Q: What does r²SCAN give for TiAuZnGa (Pmmm)?
A: The elastic constant C11 is 186 GPa, the elastic constant C12 is 107 GPa, the elastic constant C13 is 96.0 GPa, the elastic constant C22 is 207 GPa, the elastic constant C23 is 101 GPa and the elastic constant C33 is 191 GPa.

Q: What does an optimally tuned hybrid (PBE-based, with a spin-orbit correction) give for chalcopyrite copper aluminium ditelluride?
A: The computed energy difference ΔEg between the smallest direct and fundamental band gaps using the optimally tuned (OT) hybrid is 0.00 eV.

Task: estimate the r²SCAN result for BiGaCr2S6 (#11) (T = 300 K).
Answer: median vg of heat-carrying phonons along the direction of lowest κ 1.8 km/s and median τ of heat-carrying phonons along the direction of lowest κ 57 ps

Task: estimate the r2SCAN with HSE06 band edges result for a F substitutional on O in dilithium peroxide (Li2O2) (#12) (remark: further charges may be stable).
Answer: PL FWHM (300 K, electron capture, initial charge 0) 0.71 eV

Q: What does HSE06 with spin–orbit coupling give for p-type carriers in Ba3Si6O12N2 (#147)?
A: The 300 K Seebeck coefficient when doped to 1e+18 carriers per cubic centimeter is 670 uV/K, the 300 K Seebeck coefficient when doped to 1e+19 carriers per cubic centimeter is 473 uV/K, the 300 K Seebeck coefficient when doped to 1e+20 carriers per cubic centimeter is 284 uV/K and the 300 K Seebeck coefficient when doped to 1e+21 carriers per cubic centimeter is 121 uV/K.

Q: What does r2SCAN+U give for BaPuTi2O6 (#47)?
A: The total magnetic moment per atom is 0.60 μB per atom.

Task: estimate the r²SCAN result for Sr2AsN2 (#12).
Answer: elastic shear modulus 16.1 GPa, Young's modulus of elasticity 41.7 GPa, transverse contraction ratio 0.29, mass density 3.98 g/cm^3, bulk modulus −V(∂P/∂V) 30.6 GPa and universal anisotropy index A^U 7.5

Q: What does r²SCAN give for ordered LaAg2In0.5Ga1.5 (#115)?
A: The magnitude of the In quadrupole coupling constant is 174 MHz and the maximum indium nuclear quadrupole resonance (NQR) frequency is 29.1 MHz.

Q: What does r2SCAN+rVV10 give for K2SrCdI6 (#146)?
A: The average Bader volume of K is 23.3 Å^3, the average Bader volume of Sr is 20.4 Å^3, the average Bader volume of Cd is 18.8 Å^3 and the average Bader volume of I is 55.2 Å^3.

Q: What does r²SCAN give for BaCa4Co2N4 (#130)?
A: The ΔHf is -0.81 eV/atom.

Q: What does r²SCAN give for terbium oxide chloride (TbOCl) (#129) (T = 600 K)?
A: The third- to second-order force ratio F3/F2 in percent at classical thermal displacements is 19, the percentage of the inverse lifetime of heat-carrying phonons due to four-phonon collisions is 17 and the Wigner coherence term as a percentage of total κL is 8.

Q: What does r2SCAN+rVV10 give for KHg2VBr8 (#2)?
A: The total magnetic moment per atom is 0.00 μB per atom.

Task: estimate the r²SCAN result for κ-Ga2O3 (Pna21) (at 600 K).
Answer: wavenumber below which vibrational modes carry 50% of the heat current 59 cm⁻¹ and wavenumber below which vibrational modes carry 90% of the heat current 259 cm⁻¹

Task: estimate the r2SCAN+U result for CaV2O4 (Fddd).
Answer: asymptotic Curie temperature 8.9 K
Experiment gives CaV2O4 (Pnma) a Curie-Weiss temperature of -418 K (from the magnetic susceptibility, on a single crystal).

Task: estimate the r2SCAN+rVV10 result for IrCo6Pt5 (Cmmm).
Answer: total magnetic moment per atom 1.27 μB per atom

Task: estimate the SevenNet-l3i5 (machine-learned potential) result for FeAlSe3 (#36) (remark: doubtful: it relaxed to a cell whose proportions differ from the given one's by over 8%; without LO-TO splitting).
Answer: highest phonon wavenumber at q = 0 (without LO–TO splitting) 367 cm⁻¹

Q: What does GGA-PBEsol give for Cu4TiSe4 (#121)?
A: The lowest q = 0 optical phonon frequency ν_opt (minus sign if imaginary) is 67.93 cm⁻¹, the direction-averaged optical dielectric constant is 11.24, the lattice thermal conductivity perpendicular to the c axis at 300 K is 4.078 W m-1 K-1 and the long-wavelength refractive index n∞ averaged over polarisation directions is 3.353.

Task: estimate the r²SCAN result for MgIn2SnO6 (#146).
Answer: Fröhlich coupling constant α for electrons 1.11, electron-polaron binding energy Eb 80 meV, electron polaron effective mass 0.31 m_0 and averaged LO-phonon energy ELO 72 meV

Task: estimate the r2SCAN+rVV10 result for K2Hg3Te2 (#12).
Answer: computed band gap 0.34 eV

Task: estimate the HSE06 with spin–orbit coupling result for a Cd0.125Zn0.875O/zinc oxide heterostructure grown on Cd0.125Zn0.875O(0001).
Answer: conduction band step from Cd0.125Zn0.875O to ZnO 0.261 eV, computed bandgap of Cd0.125Zn0.875O 2.14 eV and computed bandgap of ZnO 2.48 eV

Task: estimate the HSE06 result for Cu3PS4 (Pmn21).
Answer: computed band gap 2.47 eV

Task: estimate the r²SCAN result for ZnGaAl (#107).
Answer: density of states at the Fermi level 0.33 per eV per atom

Task: estimate the r²SCAN result for amorphous Si53Mg31Sr16 oxide (remark: a learned potential made the glass).
Answer: total dielectric constant (electronic + ionic) 7.139

Q: What does r²SCAN give for Zr4AgZn (#123)?
A: The dip position in the reflection spectrum is 570 nm and the reflectivity at the bottom of the spectral dip is 54 %.

Q: What does r2SCAN+rVV10 give for In2Sn5Bi2 (#12)?
A: The ε1 at 633 nm is -31 and the imaginary dielectric function ε2(633 nm) is 32.

Task: estimate the G0W0@r2SCAN result for SrMo2O4(AsO4)2 (#14).
Answer: offset of the lowest direct bandgap above the fundamental bandgap in one-shot GW before excitonic corrections 0.07 eV

Task: estimate the r2SCAN+rVV10 result for Ba2Sc2Bi2As (#139).
Answer: σ_abs/V for a small spherical nanoparticle in water at λ = 400–700 nm 13 μm²/μm³ and σ_abs/V for a small spherical nanoparticle in water at λ = 700–1350 nm 5.2 μm²/μm³

Task: estimate the r²SCAN result for Y3Pd7Ge2 (I4/mmm).
Answer: number of electrons in occupied 4d states per Y atom 1.9, barycentre of the filled part of the Y 4d band referenced to the Fermi energy -2.71 eV, number of electrons in occupied 4d states per Pd atom 9.3, barycentre of the filled part of the Pd 4d band referenced to the Fermi energy -3.19 eV, number of electrons in occupied 4s states per Ge atom 1.4 and barycentre of the filled part of the Ge 4s band referenced to the Fermi energy -9.45 eV

Q: What does r2SCAN+rVV10 give for Bi2PdF8 (C2/m)?
A: The effective mass of electrons along the crystallographic b axis is 2.7 m_0.

Q: What does r²SCAN give for In5GaS8 (I-4)?
A: The unit-cell edge length a is 9.114 Å, the c lattice constant is 7.887 Å, the mass density is 4.564 g/cm^3, the average nearest-neighbour interatomic distance is 2.466 Å, the minimum distance from In to its nearest neighbors is 2.483 Å and the maximum distance from In to its first-shell neighbors is 2.944 Å.

Q: What does LDA give for calcium metaplumbate (CaPbO3) (#62) (remark: doubtful: it includes the strain energy of another functional's geometry)?
A: The ΔHf is -2.09 eV/atom.

Task: estimate the r²SCAN result for VRuIr2O8 (#71).
Answer: mean atomic volume 10.4 Å³ per atom